Calculated properties

triclinic K3BiO4 (P-1) | r2SCAN meta-GGA | E above hull 0.0 meV atom⁻¹ | atomisation energy per atom 3.46 eV atom⁻¹ | theoretical density 4.28 g/cm³ | heat of formation with spin-orbit effects included -1.383 eV atom⁻¹
orthorhombic SiPI (Pca21) | r²SCAN+rVV10 | mdh* 2.0 m_0 | valence band effective density of states Nv at room temperature 7e+19 cm⁻³ | valence-band separation Ev1 − Ev2 0.02 eV
cubic YNi4Pt (F-43m) | r2SCAN meta-GGA | ħω_p 3.21 eV | square root of the mean-square Fermi velocity 2.20 ×10⁵ m/s | ρλ 12.4 ×10⁻¹⁶ Ω m² | degree of transport spin polarisation 0.0 %
orthorhombic Ag2ZnAl (Pmm2) | r2SCAN meta-GGA | unscreened Drude plasma energy 7.96 eV | minimum unscreened plasma energy over polarizations 7.22 eV | lowest plasmon energy 9.04 eV | −Re(ε)/Im(ε) at a wavelength of 633 nm 1.1 | opaque-surface solar absorptance α_sol 22 % | luminous transmittance T_lum for a 10 nm thin film 23 %
orthorhombic Ti3WSiB7 (Cmcm) | DFT (PBEsol) | magnetic moment per atom 0.00 μ_B/atom
tetragonal TiNbVBi (I4/mmm) | HSE06 hybrid DFT | formation energy from the elements -0.02 eV atom⁻¹
tetragonal CrRh4CuAl2 (P4/mmm) | DFT (PBEsol) | D(E) averaged from about 0.2 eV below to about 0.2 eV above EF 0.517 states/eV per atom | spin polarisation of the electronic states near the Fermi level 52.03 % | largest local spin magnetic moment μ_spin 2.253 μB | MCA energy (positive for easy-axis anisotropy) -0.049 meV atom⁻¹ | magnetocrystalline anisotropy energy per unit volume (positive values favor an easy axis) -0.598 MJ/m³ | orbital magnetic moment of the most magnetic element -0.004 μB
monoclinic Rb2TeSOF4 (Cm) | r2SCAN meta-GGA | formation energy from the elements -2.01 eV atom⁻¹
tetragonal V2CrRu (P4/mmm) | r2SCAN meta-GGA | formation energy from the elements -0.26 eV atom⁻¹
orthorhombic Sr5CaAl2O8F2 (Fmm2), V_F, optimal growth conditions for forming the defect | r²SCAN with HSE06 band edges | defect formation energy with EF halfway between the VBM and CBM 0.36 eV
triclinic Mo2Rh9Ir (P-1) | r2SCAN meta-GGA | ρλ product along the least favorable axis 12.0 ×10⁻¹⁶ Ω m²
cubic Li15Pd4 (I-43d), dilute Mn dopant | r2SCAN meta-GGA (remark: it replaces Li) | dissolution energy at saturation 0.18 eV | misfit volume ΔV -1.1 Å³ per solute atom | magnetic moment m of the solute 4.2 μB
Ti3Mn2Ag (P4/mmm) | r2SCAN meta-GGA | theoretical density 6.92 g/cm³ | E_hull (compound itself excluded from the hull) 21 meV atom⁻¹ | atomisation energy per atom 3.98 eV atom⁻¹ | density of states at the Fermi level 0.55 per eV per atom
monoclinic RbAgMoBr6 (C2/c) | r²SCAN+U+rVV10 | magnetic moment per atom 0.00 μ_B/atom
Cr3B7O13F (F-43c) | HSE06 hybrid DFT | optical permittivity ε_opt 2.95 | refractive index n 1.72 | optical anisotropy Δn 0.000 | sub-bandgap reflectance 0.070 | clamped-ion polarisability 20.7 Å³ per formula unit
BaTiSiO5 (C2/c) | r2SCAN meta-GGA | calculated direct band gap 2.99 eV
2H-WS2 (P63/mmc), C on S's site next to O on S's site | HSE06 hybrid DFT (remark: C_S–O_S(-1) has its parts in two layers) | (-/2-) charge transition level above the VBM 1.47 eV | (-/2-) charge transition level below the CBM 0.04 eV
tetragonal NiCu2Zn (P4/mmm) | r2SCAN meta-GGA | density of states at the Fermi level 0.25 per eV per atom
tetragonal Ti2MoIr (P4/mmm) | r2SCAN meta-GGA | N_3d(EF) of Ti in states/(eV·Ti atom) 0.41 | N_4d(EF) of Mo in states/(eV·Mo atom) 1.02 | N_5d(EF) of Ir in states/(eV·Ir atom) 0.27
tetragonal HfSiO4 (I41/amd) | r2SCAN meta-GGA | BTE-calculated LTC along the a axis at room temperature using r2SCAN 19.36 W/m-K | b-axis κl at room temperature obtained by solving the BTE with the r²SCAN functional 19.36 W/m-K | lattice thermal conductivity along the c axis at room temperature (BTE, r2SCAN) 22.27 W/m-K | mean free path above which phonons carry half of the heat at room temperature (Boltzmann transport, r²SCAN) 88.7 nm | isotropic average of the lattice thermal conductivity tensor at room temperature without isotopic disorder (phonon Boltzmann equation, r2SCAN meta-GGA) 20.47 W/m-K | four-phonon scattering fraction for heat-carrying modes at room temperature from the Boltzmann transport equation with r2SCAN 3.0 % [experiment: thermal conductivity = 13.3 W/(m K) (polycrystal, 97.6% dense, 303 K, laser flash and hot disk)]
orthorhombic Nb3Mo5 (Imm2) | r2SCAN meta-GGA | lightness in the CIE L*a*b* color space 82 | CIELAB a* -1 | yellowness (b*) 1 | CIE 1976 a,b chroma 1
monoclinic CaCo5O10 (C2/c) | r²SCAN+U | theoretical density 4.40 g/cm³ | E_hull (compound itself excluded from the hull) 82 meV atom⁻¹
tetragonal U3Si | HSE06 hybrid DFT | formation energy from the elements -0.36 eV atom⁻¹ [experiment: formation enthalpy = -100 kJ/mol (fluorine bomb calorimetry)]
monoclinic Li2Ag3PuO6 (C2/m) | r2SCAN meta-GGA | magnetic moment per atom 0.08 μ_B/atom
NbV8Mo3 (P3m1) | r2SCAN meta-GGA | 400–700 nm absorption cross section per volume of a sphere in water in the small-particle limit 8.9 μm²/μm³ | 700–1350 nm absorption cross section per volume of a sphere in water in the small-particle limit 2.8 μm²/μm³
WOF4 (I4), F on O's site | r²SCAN+rVV10 with HSE06 band edges (remark: further charges may be stable; Its formation energy is below zero at every Fermi level, so either the crystal takes up this defect in bulk, or a competing phase that would limit it isn't listed) | number of unpaired electrons in the +1 charge state 0.00 | number of unpaired electrons in the 0 charge state 1
monoclinic K4SnSi7As12 (C2/c) | r2SCAN meta-GGA | magnetic moment per atom 0.00 μ_B/atom
tetragonal Rb2HgSnTe4 (I-42m) | r²SCAN+rVV10 and r²SCAN | Frohlich constant for electrons 0.728 | conduction-band polaron binding energy 11 meV | electron polaron effective mass 0.31 m_0 | hole Fröhlich coupling constant 1.32 | polaron binding energy Ep (holes) 21 meV | effective mass of the hole polaron 1.1 m_0
tetragonal Sc6Zr2Ti (P42/mnm) | r2SCAN meta-GGA | magnitude of CQ(Ti) 6.24 MHz | max. NQR freq. (Ti) 1.33 MHz
triclinic CsPuRuO6 (P-1) | r2SCAN meta-GGA | formation energy from the elements -1.98 eV atom⁻¹
orthorhombic MgZnIn2N2S2 (Pca21) | HSE06 hybrid DFT | calculated electronic band gap 1.63 eV
rhombohedral Ca2LaZn2Ga2 (R-3m) | r2SCAN meta-GGA | mean net atomic charge of Ca from Bader analysis 1.27 e | mean net atomic charge of La from Bader analysis 1.42 e | mean net atomic charge of Zn from Bader analysis -0.65 e | mean net atomic charge of Ga from Bader analysis -1.32 e